Zn3PI3 in C222_1
functional: PBE
mean atomic volume: 31.2 Å3/atom

TlLiO in Pmmn
functional: r²SCAN+rVV10
layer exfoliation energy: 24.4 meV Å⁻²
IP of the freestanding monolayer: 4.99 eV
areal magnetization of an isolated monolayer: 0 μB per nm²
theoretical smallest direct bandgap minus fundamental bandgap of an isolated layer: 0.69 eV
theoretical bulk-to-monolayer band-gap widening: -0.05 eV

Cu3In2YO6 in C2/m
functional: PBEsol
formation enthalpy: -1.59 eV per atom

L12 In3Sc
functional: PBEsol
formation enthalpy: -0.37 eV per atom

nickel trifluoride (NiF3) in R-3
functional: r²SCAN
theoretical energy band gap: 0.80 eV

AcCuTl in P-6m2
functional: PBE
net spin moment: 0.00 Bohr magnetons per atom

Mo2TaTi in P4mm
functional: AM05
DOS near E_F (about ±0.2 eV): 1.009 states/eV per atom
mean Fermi speed: 4.521 10⁵ m/s

Li2AcRh3 in P6/mmm, (0001) surface
functional: r²SCAN
E_surf: 0.96 J/m2

theta-tantalum nitride, [1-100] axis strained uniaxially by +2.25%
functional: LDA (VWN)
DOS near E_F (about ±0.2 eV): 0.036 states/eV per atom

Rb2BaO4 in I-42d
functional: HSE06
theoretical minimum direct band gap: 4.62 eV

4H-zinc sulfide, (11-20) surface plane, slab thickness = 3.8 Å
functional: PBEsol
theoretical E_g (direct): 3.026 eV
experiment: bulk ZnS (4H, P63mc): band gap 3.85 eV

AuCsO2 in Im-3m
functional: r²SCAN
clamped-ion permittivity ε_∞ computed with the r2SCAN functional: 4.01

TiPrN2 in Pmmn
functional: PBEsol
average linear CTE at 300 K from full quasi-harmonic PBEsol calculations: 8.4 ppm/°C

BeRuSc2 in P4/mmm
functional: PBEsol
crystallographic density D_x: 5.24 g/cm³
density of states at the Fermi level: 0.65 per eV per atom

Sn4FeMn in P4/nbm
functional: r²SCAN
shear elastic modulus: 49 GPa
elastic modulus: 118 GPa

lithium tetrasilicate (Li2Si4O9) in P2
functional: r²SCAN+rVV10
formation enthalpy: -2.90 eV per atom

VPdTe in I-4m2
functional: r²SCAN
crystallographic density D_x: 7.45 g/cm³
formation energy with respect to competing phases: 330 meV atom⁻¹
cohesive energy (E_coh): 3.84 eV per atom
density of states at the Fermi level: 0.49 per eV per atom

lithium oxide (Li2O) in Fm-3m, at a pressure of 2.5 GPa
functional: rigid-ion Morse (force field)
mean atomic volume: 8.1 Å3/atom
experiment: Li2O (Fm-3m) at ambient pressure: volume 8.19 Å³/atom (diffraction)

AlYN2 in P3m1, (0001) in-plane biaxial strain of +2%
functional: PBEsol on HSE06 bands + spin-orbit coupling
direction-averaged μ_e at 300 K: 327.5 cm2/V·s
average electron mobility in the strained plane at 300 K: 375.8 cm2/V·s
out-of-plane component of the electron mobility μ_n under in-plane strain (300 K): 230.8 cm2/V·s

Be3Co2Hf in P6/mmm
functional: PBE
shear elastic modulus: 80.9 GPa
elastic modulus: 208 GPa

Ru2Al3, (001) film, about 7 Å thick, with Co for the outermost Al
functional: PBE
DOS near E_F (about ±0.2 eV): 1.550 states/eV per atom
spin polarization near the Fermi level: -31.87 %
largest single-site spin moment (m_max): 2.077 μB

ZnRhTi6 in Pm-3
functional: PBE
net spin moment: 0.00 Bohr magnetons per atom

Ge2SbTe2 in P1
functional: vdW-DF3-opt2
mean atomic volume: 27.9 Å3/atom

3C-SiC in F-43m, +4.5% uniaxial strain along [111]
functional: GW (G₀W₀@PBE)
theoretical E_g (direct): 5.226 eV
experiment: unstrained SiC (cubic, F-43m): smallest direct gap 6.0 eV (300 K)